First-principles data

crystal & space group & functional & result & experiment \\
\hline
half-Heusler zirconium nickel stannide & F$\bar{4}$3m & hybrid DFT (HSE06) & volume 18.9 Å³ per atom & volume 19.04 Å³/atom (diffraction) \\
Fr$_3$H$_7$Os & Fmm2 & DFT (r2SCAN) & energy separation between the two highest valence bands 0.00 eV & - \\